| Formula | Space group | System | Functional | Remark | Result | lab value |
|---|---|---|---|---|---|---|
| HfSi2 | #63 | lattice fixed to that of NbSi2 | r²SCAN | - | lowest zone-center optical phonon frequency (negative if imaginary) 132.3 cm-1 | - |
| LiNbO3-type TiZnO3 | #161 | biaxially strained by -1.5% in the (0001) plane | r²SCAN | - | a-axis lattice constant 5.007 Å; cell parameter along the c axis 13.94 Å; crystallographic density D_x 5.307 g/cm^3; average nearest-neighbor distance 1.878 Å; shortest Ti–neighbor distance in the first coordination shell 1.850 Å; distance from Ti to its farthest first-shell neighbor 1.850 Å | unstrained TiZnO3 (LiNbO3 type, R3c): a = 5.095, c = 13.718 Å; unstrained TiZnO3 (R-3): density = 5.16 g/cm³ |
| 2H-MoS2 | P63/mmc | Gd on Mo's site | DD-RSH-CAM | further charges may be stable; 4f levels left out | E(0/−1) - E_VBM 0.10 eV; E_CBM - E(0/−1) 1.38 eV | - |
| Au2Al | Pnma | (100) surface, 6.8 Å film | r²SCAN | - | electron work function 4.60 eV | - |
| FeTeCl7 | #1 | - | r²SCAN+D3(BJ) | - | mean atomic volume 28.1 Å³/atom | volume = 29.35 Å³/atom (diffraction) |
| PdYF6 | #2 | - | r²SCAN | - | maximum spin moment within an atomic sphere 0.63 Bohr magnetons | - |
| TeSe2 | #5 | two-dimensional crystal, N = 3 layers | LDA | - | surface ionization potential 5.34 eV | - |
| WAg3Cl8 | #21 | - | r²SCAN+U+rVV10 | - | principal EFG component V_zz at the W site 7.10 ×10²¹ V/m²; asymmetry parameter η of the W EFG tensor 0.35 | - |